PBEsol gives Cu5NiRh4 [#156] (biaxially strained by +1% in the (0001) plane) (remark: doubtful) a density of states within about 0.2 eV of the Fermi level of 1.085 states/eV per atom. r2SCAN predicts that Rh2Sm3 [#148] has a volume of 24 Å³ per atom. Experiment gives it a volume of 24.08 Å³/atom (diffraction). HSE06 gives CeI6LiRb2 [#225] a theoretical least direct gap of 4.04 eV. r2SCAN gives the (103) facet of Bi2F2OSr2Ti2 [#139] (TiO-terminated, with Bi beneath) a work function of 2.7 eV. r²SCAN+rVV10 predicts that K3As(0001) (P6_3/mmc) on a BaCu2O2(100) (I4_1/amd) substrate has a work of separation of 0.910 J/m², a shortest distance across of 2.24 Å and an interface dipole of -0.612 eV. r²SCAN+rVV10 with HSE06 band edges gives BaMg2As2(0001) (P-3m1) on top of Te2O5(100) (P2_1) a valence offset (film less substrate) of 2.44 eV and a conduction offset (film less substrate) of 0.679 eV. HSE06 gives F11UZr2 [#72] a sizes of the largest moments within atomic spheres (U) of 2.55 μB. r2SCAN gives Al3Ba3Zn8 [#71] a nearest neighbours (Zn–Zn) of 2.57 Å, a nearest neighbours (Zn–Al) of 2.64 Å and a nearest neighbours (Ba–Zn) of 3.36 Å. r2SCAN gives AlGa2SrZn [#119] an interband ε2 (3 eV) of 21 and an interband ε2 (5 eV) of 5.5. r2SCAN gives HoRhZn [Pnma] a bulk modulus of 114 GPa. r2SCAN gives Cr5VW4 [#123] a resistivity times mean free path along worst axis of 17.7 ×10⁻¹⁶ Ω m² and a spin polarisation of current of -19 %. r2SCAN gives Mg2Ni3Si5 [Cmc21] a mean Bader basin volume (Mg) of 5.3 Å³, a mean Bader basin volume (Ni) of 15.2 Å³ and a mean Bader basin volume (Si) of 15.7 Å³.